First-principles data

Sc2HfB6 in P6/mmm
functional: DFT (r2SCAN)
energy above the convex hull: 0.0 meV/atom
atomisation energy per atom: 6.70 eV/atom
DOS(EF): 0.24 per eV per atom
Sommerfeld constant without mass enhancement: 5.04 mJ/(mol K²)
crystallographic density Dx: 6.17 g/cm^3
ΔEf with SOC: -0.969 eV/atom

Pd8 Sn1 Te2 in C2/m
functional: DFT (r2SCAN)
energy above the convex hull: 15 meV/atom
atomisation energy per atom: 4.05 eV/atom
DOS(EF): 0.36 per eV per atom
Sommerfeld constant without mass enhancement: 9.2 mJ/(mol K²)
crystallographic density Dx: 10.78 g/cm^3
ΔEf with SOC: -0.351 eV/atom

ZnTi2Se4 in Fd-3m
functional: DFT (r2SCAN)
energy above the convex hull: 31 meV/atom
atomisation energy per atom: 4.18 eV/atom
DOS(EF): 0.44 per eV per atom
Sommerfeld constant without mass enhancement: 7.21 mJ/(mol K²)
crystallographic density Dx: 5.16 g/cm^3

Ni6 Sb1 V1 in P4/mmm
functional: DFT (r2SCAN)
energy above the convex hull: 36 meV/atom
atomisation energy per atom: 4.53 eV/atom
DOS(EF): 0.82 per eV per atom
Sommerfeld constant without mass enhancement: 15.52 mJ/(mol K²)
crystallographic density Dx: 9.27 g/cm^3
ΔEf with SOC: -0.138 eV/atom

Ba7Bi3N2 in Cmmm
functional: r²SCAN+rVV10
energy above the convex hull: 98 meV/atom
atomisation energy per atom: 3.74 eV/atom
DOS(EF): 0.34 per eV per atom
Sommerfeld constant without mass enhancement: 9.7 mJ/(mol K²)
crystallographic density Dx: 6.50 g/cm^3
ΔEf with SOC: -0.999 eV/atom

Au1 Ga4 Pd1 in I41/amd
functional: DFT (r2SCAN)
energy above the convex hull: 3 meV/atom
atomisation energy per atom: 3.49 eV/atom
DOS(EF): 0.35 per eV per atom
Sommerfeld constant without mass enhancement: 4.98 mJ/(mol K²)
crystallographic density Dx: 8.91 g/cm^3
ΔEf with SOC: -0.351 eV/atom

PdCu5Al2 in Pbam
functional: DFT (r2SCAN)
energy above the convex hull: 41 meV/atom
atomisation energy per atom: 4.14 eV/atom
DOS(EF): 0.33 per eV per atom
Sommerfeld constant without mass enhancement: 6.24 mJ/(mol K²)
crystallographic density Dx: 7.93 g/cm^3

Pu1 Rh2 in Fd-3m
functional: DFT (r2SCAN)
energy above the convex hull: 0.0 meV/atom
atomisation energy per atom: 5.33 eV/atom
DOS(EF): 1.13 per eV per atom
Sommerfeld constant without mass enhancement: 7.95 mJ/(mol K²)
crystallographic density Dx: 14.06 g/cm^3
ΔEf with SOC: -0.643 eV/atom
measured: Sommerfeld coefficient 144.9 mJ/(mol K²) (at low temperatures, from the specific heat), formation enthalpy -180 kJ/mol, or -0.62 eV/atom (298 K, Knudsen effusion mass spectrometry)